PBE force theorem predicts that TiFe4Co5 in P4/m (transition: Curie) has a Curie-Weiss temperature by the force theorem of 1678 K, a magnon bandwidth by the force theorem of 902 meV and a spin-wave stiffness by the force theorem of 514 meV Å². G₀W₀@r2SCAN (with r2SCAN's spin-orbit coupling added) gives delafossite LuAgO2 in R-3m a calculated least direct gap by G0W0 with spin-orbit coupling of 4.59 eV and a calculated excess of the least direct gap over the band gap by G0W0 with spin-orbit coupling of 0.69 eV. In the lab, ScS (Fm-3m) shows a volume of 17.23 Å³/atom (diffraction). PET-MAD-S 1.6 (machine-learned potential) gives rock-salt scandium monosulfide in Fm-3m a volume of 18 Å³ per atom. DFT-r2SCAN gives Au2In3Sb in Pn-3m a density of 9.72 g/cm³, an energy above competing phases of 57 meV/atom, a cohesive energy of 2.96 eV/atom and a states at Fermi level of 0.37 per eV per atom. LAK predicts that α-boron suboxide (under biaxial strain of -3% in the (0001) plane) has a calculated band gap of 2.4 eV. When unstrained TaB2 (P6/mmm) is measured, the band gap is 0 eV (metallic, no gap). DFT-PBE predicts that AlB2-type tantalum diboride in P6/mmm ((11-20) biaxial strain, ε∥ = -3%, ε⊥ = 0) has a calculated band gap of 0.0 eV. derived from G₀W₀@r2SCAN predicts that sphalerite zinc telluride (start: r²SCAN) has a calculated mismatch between the G0W0 gap and 2.3 eV of 0.35 eV. DFT-r2SCAN predicts that KHgCl in Cmcm (wavelength: 633, thickness: 10) has a least plasma energy over polarisations of 0.00 eV, a width of the clear window above the lowest plasmon of 0.19 eV, a reflectance at 633 nm of 28 %, a plasmonic quality −ε1/ε2 at 633 nm of 0.00, a lightness L* of 64 and a redness a* of -5. PET-OMAD-S (machine-learned potential) gives TiMo2B6 in R-3m a bulk modulus of 249 GPa. r2SCAN+rVV10 gives PtBr2F2 in Cmmm a volume of 19 Å³ per atom. DFT-r2SCAN gives TaNbC in P3m1 (remark: without LO-TO splitting) a highest zone-center phonon of 635 cm⁻¹. r2SCAN+rVV10 predicts that TiPdGe in F-43m has a density of 7.34 g/cm³, an energy above competing phases of 83 meV/atom and a cohesive energy of 5.14 eV/atom. optB86b-vdW predicts that KAgBr2 in R-3m has a formation energy of -1.0 eV per atom. When LiSrSb (Pnma) is measured, the volume is 27.29 Å³/atom (diffraction). DFT-r2SCAN predicts that LiSrSb in Pnma has a volume of 28 Å³ per atom. DFT-HSE06 predicts that TlSnBrF2 in Ima2 has a calculated band gap of 3.5 eV. Measurements on LiRuGa2 (Fm-3m) find a volume of 14.03 Å³/atom (diffraction). DFT-PBEsol gives LiRuGa2 in Fm-3m a volume of 13 Å³ per atom. DFT-HSE06 predicts that TiWCo2Si2 in I-42d has a calculated least direct gap of 1.55 eV. DFT-r2SCAN predicts that NaGaTe2 in I4/mcm has a volume of 29 Å³ per atom. DFT-r2SCAN predicts that Tb2Mg3Si3O12 in Iba2 has a density of 5.16 g/cm³ and an energy above competing phases of 9 meV/atom. DFT-PBEsol gives Hf2CN in R-3m a volume of 12 Å³ per atom. DFT-r2SCAN gives B2 ZrRu in Pm-3m (under biaxial strain of +1.5% in the (001) plane) a resistivity times mean free path, ρλ (along c) of 17.98 10⁻¹⁶ Ω m², an energy relative to the unstrained cell of 9.224 meV/atom and a mean in-plane stress, positive in tension of 5.695 GPa. DFT-r2SCAN predicts that FeAuS2 in I-42d has a largest altermagnetic splitting of 0.20 eV, a mean altermagnetic splitting of 0.033 eV and a lead of the best altermagnetic order over the best other of 151.3 meV per magnetic atom. DFT-r2SCAN predicts that V2O3(OH) in Pm has a volume of 9 Å³ per atom. In experiments on KAsF6 (R-3), the highest zone-centre phonon is 703 cm⁻¹ (powder, infrared absorption). a learned potential, harmonic, on a structure that the potential relaxed and DFT didn't predicts that potassium hexafluoroarsenate in Pn-3 has a lowest optical phonon at Γ (negative if imaginary) by a learned potential of 5 cm⁻¹, a highest phonon at Γ without the LO shift by a learned potential of 742 cm⁻¹, a lowest phonon among the waves that double the cell (negative if imaginary) by a learned potential of -29 cm⁻¹, a most imaginary phonon (negative, or 0 if there is none) by a learned potential of -29 cm⁻¹ and a top of the phonon spectrum by a learned potential of 760 cm⁻¹.